* RhBO3 (R-3c, rhombohedral), (0001) face, outermost layer half a layer of Rh, subsurface BO3, from the bulk band edges: DFT-HSE06 surface electron affinity 3.28 eV
* InB3N2P2, two-dimensional structure: DFT-HSE06 (remark: doubtful) ionization energy 5.45 eV
* InBiNa2Te4 (P2/m, monoclinic): r2SCAN+rVV10 mean Bader basin volume (Na) 10.3 Å³, mean Bader basin volume (Bi) 25.7 Å³, mean Bader basin volume (In) 19.9 Å³, mean Bader basin volume (Te) 45.5 Å³
* SrZnS2O8 (R-3, rhombohedral): DFT-r2SCAN electron Frohlich coupling 3.28, electron polaron binding 159 meV, electron polaron mass 1.1 m_e, mean longitudinal polar phonon 46 meV
* Mg3ScY2 (P4/mmm, tetragonal): DFT-r2SCAN states at the Fermi level per eV per atom of its element (Y 4d) 1.36, states at the Fermi level per eV per atom of its element (Sc 3d) 1.46
* beta-GaS, neutral gallium-site vacancy (VGa), Ga-rich limit: r2SCAN+rVV10 formation energy 3.33 eV
* zinc blende ZnS, sodium substituting for zinc (NaZn): DFT-HSE06 (remark: shallow levels aren't counted) only stable charge -1 e
* AlScGe (Cmcm, orthorhombic), (130) face, outermost layer Ge, subsurface Sc: DFT-r2SCAN work function 4.15 eV
* ScHfC2N5 (P-1, triclinic): r2SCAN+rVV10 calculated band gap 2.89 eV
* GaSb(110) covered by TiN: DFT-r2SCAN interface energy 1.59 J/m²
* ordered YAgTe0.5Se1.5 (Cm, monoclinic): HSE06 + spin-orbit coupling undoped conductivity over relaxation time (best conducting, 900 K) 0.00052 ×10¹⁸ per Ω m s, undoped conductivity over relaxation time (second, 900 K) 0.00042 ×10¹⁸ per Ω m s, undoped conductivity over relaxation time (third, 900 K) 0.00025 ×10¹⁸ per Ω m s
* Cs2TeI6 (Fm-3m, cubic): optB86b-vdW formation energy -0.86 eV per atom
* amorphous Sb19Ge15S66: r2SCAN+D3 (remark: a learned potential made the glass) formation energy -0.234 eV/atom
* zinc-blende CdTe (F-43m), Cl on Te's site next to a vacancy of Cd: DFT-HSE06 transition level above valence band (+1/-1) 0.32 eV, transition level below conduction band (+1/-1) 1.19 eV
* NaInSi2O6 (C2/c), electrons: HSE06 + spin-orbit coupling Seebeck coefficient at 300 K (doping 1e+18 per cm³) -386 μV/K, Seebeck coefficient at 300 K (doping 1e+19 per cm³) -197 μV/K, Seebeck coefficient at 300 K (doping 1e+20 per cm³) -60 μV/K
* KGd(CO3)2 (C2/c): an estimate of Ce³⁺'s light (PBEsol ΔSCF and a learned potential's force constants) (remark: in a strongly distorted host) estimated Stokes shift of Ce³⁺ 0.29 eV, estimated width of each of Ce³⁺'s two emission bands at 300 K 227 meV